Calculations on LaAuSb [#156] with r²SCAN+rVV10 yield an average partial charge on lanthanum by Bader partitioning of 1.61 e, an average partial charge on gold by Bader partitioning of -1.13 e and an average partial charge on antimony by Bader partitioning of -0.47 e. With sX-LDA, we obtain for Ge6SiO8 [#216] (fixed Sn6SiO8 cell) a calculated minimum direct energy gap of 3.541 eV. With r²SCAN, we obtain for the CrB2/6H-SiC(000-1) contact a specific interface energy γi of 1.65 J m-2. Calculations on a self-trapped electron in Cu2ZnSnS4 [I-4] with r²SCAN (remark: no self-trapped carrier was found) yield an energy gain of the trapped state over the delocalized state of 0.00 eV. Calculations on P-4m2 AlInAs2(001) [zincblende (100)] on I-42d MgSiAs2(001), fit 2 with r²SCAN+rVV10 with HSE06 band edges (remark: not checked against measurements) yield a valence band lineup (AlInAs2 measured from MgSiAs2) of 0.14 eV and a conduction band lineup (AlInAs2 measured from MgSiAs2) of -0.22 eV. With r²SCAN, we obtain for CaCuN [#63] a principal EFG component Vzz at the Ca site of -6.53 ×10²¹ V/m², an EFG asymmetry parameter η at the Ca site of 0.29, a magnitude of the Ca quadrupole coupling constant of 6.44 MHz, a highest Ca NQR frequency of 1.37 MHz, a principal EFG component Vzz at the Cu site of -10.8 ×10²¹ V/m² and an EFG asymmetry parameter η at the Cu site of 0.09. Calculations on Pd2Cu2Au [C2/m] with r²SCAN yield a plasma frequency of 5.36 eV, a vF,rms of 7.17 ×10⁵ m/s, a bulk resistivity × electron mean free path of 13.2 ×10⁻¹⁶ Ω m², a minimum plasma frequency of 5.07 eV, a largest principal plasma frequency of 5.82 eV and a resistivity × MFP along the best axis of 12.0 ×10⁻¹⁶ Ω m². With r²SCAN, we obtain for NbVS2 [Pnma] (remark: The state that began with all its spins parallel has lost its moments, and lies 65 meV per spin above this order in r2SCAN, which is far less than parallel spins do in the model. So its spins don't follow the model, and none of these values can be relied on) a θCW of -1230 K. Calculations on a vacancy–antimony defect pair (V_Ge–Sb_Si) in zinc-blende SiGe (alloy with ordered site occupancy) with r²SCAN (remark: Sb_Si–v_Ge(-1) can rearrange into a lower defect; Sb_Si–v_Ge(-2) can rearrange into a lower defect; Sb_Si–v_Ge can rearrange into a lower defect) yield a charge-state transition level (2-/-) referenced to the VBM of 0.90 eV. Calculations on copper(I) tetrabromoaluminate [#82] with revTPSS yield a calculated energy gap of 2.7 eV. As measured, CuAlBr4 (P-42c) has an optical gap of 4.39 eV (powder, diffuse reflectance onset). Calculations on InAlB2P4 [#156] ((0001) plane strained biaxially by -4.5%) with GGA-PBEsol yield an electronic density of states near the Fermi level (within about 0.2 eV) of 0.337 states/eV per atom, an E_strain of 39.52 meV per atom and a direction-averaged in-plane stress σip (positive for tension) of -7.147 GPa. Calculations on Ba3NpHf2O9 [#164] with r²SCAN yield a separation of the two highest valence bands in the VBM spin channel of 0.00 eV. With r²SCAN+rVV10, we obtain for Dy2SiAt2 [#166] a ΔHf of -1.2 eV atom⁻¹. With HSE, we obtain for Ag2SnSeS2 [Cmc21] a calculated Eg^dir of 1.04 eV, a calculated Eg (with SOC) of 1.04 eV and a calculated min. direct gap (incl. SOC) of 1.04 eV. With r²SCAN, we obtain for CuGaGeS4 [#82] a phonon free energy at 50 K of 42 meV per atom, a phonon free energy at 100 K of 39 meV per atom, a phonon free energy at 200 K of 23 meV per atom, a phonon free energy at 298 K of -1 meV per atom, a phonon free energy at 600 K of -118 meV per atom and a phonon free energy at 1000 K of -332 meV per atom. With r²SCAN+rVV10, we obtain for TlZr2AsSe2 [#166] an elastic shear modulus of 34 GPa and a modulus of elasticity of 88 GPa. Calculations on Sr2Ti2Sb2OF2 [I4/mmm] with PET-OMat-S (machine-learned potential) yield a lowest zone-centre optic mode frequency (negative when imaginary) of 67.59 1/cm. Calculations on Na2AgAsSe4 [#82] with r²SCAN+rVV10 shifted to the HSE06 gap yield a no(589 nm) of 3.69 and a refractive index nc at 589 nm of 2.95. Calculations on Yb2CoOsO6 [#2] with r²SCAN+U yield a (ρλ)_max (worst transport axis) of 295 ×10⁻¹⁶ Ω m². With AM05, we obtain for Au3LiZn2 [#123] a V/N of 15 Å^3/atom. With r²SCAN+rVV10 with HSE06 band edges, we obtain for the hydrogen interstitial in CuTiPSe5 [#2] a charge-state transition level (0/+) referenced to the VBM of 0.72 eV, a charge-state transition level (0/+) under the CBM of 0.21 eV, a charge-state transition level (-/0) referenced to the VBM of 0.83 eV and a charge-state transition level (-/0) under the CBM of 0.10 eV. Calculations on Nb4CoNi [P4/mcc] with r²SCAN yield an absorptive part of the interband relative permittivity at 0.5 eV of 109, an absorptive part of the interband relative permittivity at 0.75 eV of 78, an absorptive part of the interband relative permittivity at 1 eV of 62, an absorptive part of the interband relative permittivity at 1.25 eV of 49, an absorptive part of the interband relative permittivity at 1.5 eV of 40 and an absorptive part of the interband relative permittivity at 2 eV of 30. Calculations on a random alloy of Sn0.881Hf0.119O2 [P42/mnm] with r²SCAN yield a ΔHf of -2.1 eV atom⁻¹. Calculations on NaBrO3 [P213] with r²SCAN yield a C11 of 62.5 GPa, a C12 of 17.6 GPa and a C44 of 16.7 GPa. When it is measured, the C11 is 54.5 GPa (cubic, single crystal, 298 K), the C12 is 17.6 GPa (single crystal) and the C44 is 16.5 GPa (77 K, ultrasonic pulse superposition).